At the PBEsol on HSE06 bands+SOC level, 1T-HfS2 [P-3m1] (at 4.5 GPa) shows an orientation-averaged electron mobility at 300 K of 42.64 cm²/Vs, a μ$_e$ in the basal plane at 300 K of 53.98 cm²/Vs, an orientation-averaged mobility of holes at 300 K of 62.65 cm²/Vs, a 300 K ab-plane hole mobility μ$_h$ of 31.67 cm²/Vs and an out-of-plane (c-axis) hole mobility at 300 K of 124.6 cm²/Vs.

According to PBEsol on HSE06 bands+SOC, GaPSiS [P3m1] has an orientation-averaged electron mobility at 300 K of 70.34 cm²/Vs, a μ$_e$ in the basal plane at 300 K of 76.83 cm²/Vs, an electron mobility parallel to c at 300 K of 57.37 cm²/Vs, an orientation-averaged mobility of holes at 300 K of 114.9 cm²/Vs, a 300 K ab-plane hole mobility μ$_h$ of 35.16 cm²/Vs and an out-of-plane (c-axis) hole mobility at 300 K of 274.3 cm²/Vs.

At the PBEsol on HSE06 bands+SOC level, CuPt-type AlInP$_2$ (-1% uniaxial deformation along [0001]) shows an orientation-averaged electron mobility at 300 K of 307.8 cm²/Vs, an electron mobility μ$_e$ in the loading direction at T = 300 K of 327.1 cm²/Vs, a mean electron mobility transverse to the applied stress at 300 K of 298.1 cm²/Vs, an orientation-averaged mobility of holes at 300 K of 167.5 cm²/Vs and a mean hole mobility transverse to the applied stress at 300 K of 219.4 cm²/Vs. Experimentally, Al0.5In0.5P (alloy, F-43m) has an electron mobility of 400 cm²/(V s) (1e+17 carriers per cm³, 300 K, n-type, Se-doped).

At the PBEsol on HSE06 bands+SOC level, Mg3ZnO4 [P3m1] (+1% uniaxial strain along [0001]) shows an orientation-averaged electron mobility at 300 K of 192.6 cm²/Vs, an electron mobility μ$_e$ in the loading direction at T = 300 K of 158.5 cm²/Vs and a mean electron mobility transverse to the applied stress at 300 K of 209.6 cm²/Vs.

At the PBEsol on HSE06 bands+SOC level, GaAl2BP4 [P3m1] (+0.5% biaxial strain in the (0001) plane) shows an orientation-averaged electron mobility at 300 K of 324.3 cm²/Vs, an average electron mobility in the strained plane at 300 K of 476.7 cm²/Vs, an electron drift mobility at 300 K, perpendicular to the strain plane of 19.69 cm²/Vs, an orientation-averaged mobility of holes at 300 K of 131.4 cm²/Vs, a hole mobility at 300 K averaged over directions in the strained plane of 174.8 cm²/Vs and a hole mobility μ$_h$ normal to the plane of strain at 300 K of 44.63 cm²/Vs.

According to PBEsol on HSE06 bands+SOC, AlGaN2 [Pmc21] has an orientation-averaged electron mobility at 300 K of 964.3 cm²/Vs and an orientation-averaged mobility of holes at 300 K of 39.77 cm²/Vs. As measured, Al0.5Ga0.5N (alloy, P63mc) has an electron mobility of 33.6 cm²/(V s) (film, doped, 1.4e+18 carriers per cm³, 295 K, Hall mobility, van der Pauw Hall effect). As measured, Al0.5Ga0.5N (alloy, wurtzite, P63mc) has a hole mobility of 2.7 cm²/(V s) (film, 2.2e+17 carriers per cm³, p-type, Mg-doped, on AlN/sapphire template).